Calculations on GaScSiZn (Pmmm, #47) with r2SCAN meta-GGA (remark: metallic, and in good metals electrons carry most of the heat) yield an electronic part of the thermal conductivity at room temperature derived from the electrical resistivity via the W–F law of 50 W/m·K, a K/μ of 1.96, a longitudinal wave speed c_L of 5.32 km/s, a transverse sound velocity of 2.93 km/s, a Debye-averaged speed of sound of 3.27 km/s, a Debye temperature θ_D of 386 K and a minimum lattice thermal conductivity of 0.98 W/m·K.
Calculations on Cu3Ni (P63/mmc, #194) with r2SCAN meta-GGA (remark: metallic, and in good metals electrons carry most of the heat) yield an electronic part of the thermal conductivity at room temperature derived from the electrical resistivity via the W–F law of 210 W/m·K, a K/μ of 3.17, a longitudinal wave speed c_L of 5.23 km/s, a transverse sound velocity of 2.47 km/s, a Debye-averaged speed of sound of 2.77 km/s, a Debye temperature θ_D of 370 K and a minimum lattice thermal conductivity of 1.1 W/m·K.
Calculations on BPd2 (Pnnm, #58) with r2SCAN meta-GGA (remark: metallic, and in good metals electrons carry most of the heat) yield an electronic part of the thermal conductivity at room temperature derived from the electrical resistivity via the W–F law of 65 W/m·K, a K/μ of 3.76, a longitudinal wave speed c_L of 5.09 km/s, a transverse sound velocity of 2.25 km/s, a Debye-averaged speed of sound of 2.54 km/s, a Debye temperature θ_D of 325 K and a minimum lattice thermal conductivity of 0.98 W/m·K.
Calculations on D1a Ni4W (300 K) with r2SCAN meta-GGA (remark: metallic, and in good metals electrons carry most of the heat; the lattice part leaves out scattering by electrons, so may be too high) yield an electronic part of the thermal conductivity at room temperature derived from the electrical resistivity via the W–F law of 28 W/m·K, a κ_lat of 11 W/m·K, an isotopically pure κ_ph of 12 W/m·K, a lattice thermal conductivity of a polycrystal with 100 nm grains of 8.1 W/m·K, a phonon thermal diffusivity D_ph of 3.2 mm²/s, a C_V/V of 3.37 MJ/(m³ K) and a heat-capacity-weighted anharmonic phonon linewidth as a percentage of frequency of 0.66.
Calculations on GaPtZn2 (P63/mmc, #194) with r2SCAN meta-GGA (remark: metallic, and in good metals electrons carry most of the heat) yield an electronic part of the thermal conductivity at room temperature derived from the electrical resistivity via the W–F law of 58 W/m·K, a K/μ of 2.82, a longitudinal wave speed c_L of 4.34 km/s, a transverse sound velocity of 2.13 km/s, a Debye-averaged speed of sound of 2.39 km/s, a Debye temperature θ_D of 284 K and a minimum lattice thermal conductivity of 0.76 W/m·K.
With r2SCAN meta-GGA, we obtain for Pd2Zn (Pnma) (remark: metallic, and in good metals electrons carry most of the heat) an electronic part of the thermal conductivity at room temperature derived from the electrical resistivity via the W–F law of 120 W/m·K, a K/μ of 3.19, a longitudinal wave speed c_L of 4.67 km/s, a transverse sound velocity of 2.20 km/s, a Debye-averaged speed of sound of 2.47 km/s, a Debye temperature θ_D of 303 K and a minimum lattice thermal conductivity of 0.86 W/m·K.
Calculations on C2V5 (C2/c, #15) with r2SCAN meta-GGA (remark: metallic, and in good metals electrons carry most of the heat) yield an electronic part of the thermal conductivity at room temperature derived from the electrical resistivity via the W–F law of 9.8 W/m·K, a K/μ of 2.07, a longitudinal wave speed c_L of 8.33 km/s, a transverse sound velocity of 4.51 km/s, a Debye-averaged speed of sound of 5.04 km/s, a Debye temperature θ_D of 683 K and a minimum lattice thermal conductivity of 2.0 W/m·K.
Calculations on HfRh4SiZn2 (P4/mmm, #123) with r2SCAN meta-GGA (remark: metallic, and in good metals electrons carry most of the heat) yield an electronic part of the thermal conductivity at room temperature derived from the electrical resistivity via the W–F law of 48 W/m·K, a K/μ of 2.56, a longitudinal wave speed c_L of 5.42 km/s, a transverse sound velocity of 2.74 km/s, a Debye-averaged speed of sound of 3.08 km/s, a Debye temperature θ_D of 381 K and a minimum lattice thermal conductivity of 1.0 W/m·K.
Experimentally, SrSi2 (P4332) has a mean speed of sound of 3.62 km/s (polycrystal, average speed of the Debye model) and a Debye temperature of 380 K (polycrystal, from elastic constants, quoted from Hashimoto et al.). With r2SCAN meta-GGA, we obtain for SrSi2 (P-3m1) (remark: metallic, and in good metals electrons carry most of the heat) an electronic part of the thermal conductivity at room temperature derived from the electrical resistivity via the W–F law of 29 W/m·K, a K/μ of 1.52, a longitudinal wave speed c_L of 5.78 km/s, a transverse sound velocity of 3.43 km/s, a Debye-averaged speed of sound of 3.79 km/s, a Debye temperature θ_D of 395 K and a minimum lattice thermal conductivity of 0.86 W/m·K.
With r2SCAN meta-GGA, we obtain for FeGe2 (I4/mcm) (at 300 K) (remark: metallic, and in good metals electrons carry most of the heat; the lattice part leaves out scattering by electrons, so may be too high) a κ_e at room temperature (Wiedemann–Franz, PBEsol) of 16 W/m·K, a κ_lat of 8.2 W/m·K, an isotopically pure κ_ph of 8.6 W/m·K, a lattice thermal conductivity of a polycrystal with 100 nm grains of 5.6 W/m·K, a phonon thermal diffusivity D_ph of 3.0 mm²/s, a C_V/V of 2.72 MJ/(m³ K) and a heat-capacity-weighted anharmonic phonon linewidth as a percentage of frequency of 1.2.
With r2SCAN meta-GGA, we obtain for Ni4P2Y (P42/mnm, #136) (remark: metallic, and in good metals electrons carry most of the heat) an electronic part of the thermal conductivity at room temperature derived from the electrical resistivity via the W–F law of 15 W/m·K, a K/μ of 2.15, a longitudinal wave speed c_L of 6.41 km/s, a transverse sound velocity of 3.44 km/s, a Debye-averaged speed of sound of 3.84 km/s, a Debye temperature θ_D of 489 K and a minimum lattice thermal conductivity of 1.4 W/m·K.
Calculations on In2NTi2 (R-3m, #166) with r2SCAN meta-GGA (remark: metallic, and in good metals electrons carry most of the heat) yield an electronic part of the thermal conductivity at room temperature derived from the electrical resistivity via the W–F law of 21 W/m·K, a K/μ of 1.98, a longitudinal wave speed c_L of 5.28 km/s, a transverse sound velocity of 2.90 km/s, a Debye-averaged speed of sound of 3.24 km/s, a Debye temperature θ_D of 379 K and a minimum lattice thermal conductivity of 0.95 W/m·K.
With r2SCAN meta-GGA, we obtain for AgMgPdSr (R3m, #160) (remark: metallic, and in good metals electrons carry most of the heat) an electronic part of the thermal conductivity at room temperature derived from the electrical resistivity via the W–F law of 85 W/m·K, a K/μ of 1.91, a longitudinal wave speed c_L of 3.65 km/s, a transverse sound velocity of 2.03 km/s, a Debye-averaged speed of sound of 2.26 km/s, a Debye temperature θ_D of 231 K and a minimum lattice thermal conductivity of 0.51 W/m·K.
Calculations on OZr6 (P-31m, #162) with r2SCAN meta-GGA (remark: metallic, and in good metals electrons carry most of the heat) yield an electronic part of the thermal conductivity at room temperature derived from the electrical resistivity via the W–F law of 14 W/m·K, a K/μ of 2.14, a longitudinal wave speed c_L of 5.37 km/s, a transverse sound velocity of 2.88 km/s, a Debye-averaged speed of sound of 3.22 km/s, a Debye temperature θ_D of 350 K and a minimum lattice thermal conductivity of 0.83 W/m·K.
With r2SCAN meta-GGA, we obtain for ε-Cu3Sn (Pmmn) (remark: metallic, and in good metals electrons carry most of the heat) an electronic part of the thermal conductivity at room temperature derived from the electrical resistivity via the W–F law of 120 W/m·K, a K/μ of 2.74, a longitudinal wave speed c_L of 4.49 km/s, a transverse sound velocity of 2.23 km/s, a Debye-averaged speed of sound of 2.50 km/s, a Debye temperature θ_D of 308 K and a minimum lattice thermal conductivity of 0.86 W/m·K.
With r2SCAN meta-GGA, we obtain for Ge2RhRuSr2 (P-4m2, #115) (remark: metallic, and in good metals electrons carry most of the heat) a κ_e at room temperature (Wiedemann–Franz, PBEsol) of 17 W/m·K, a K/μ of 1.32, a longitudinal wave speed c_L of 3.85 km/s, a transverse sound velocity of 2.36 km/s, a Debye-averaged speed of sound of 2.60 km/s, a Debye temperature θ_D of 272 K and a minimum lattice thermal conductivity of 0.59 W/m·K.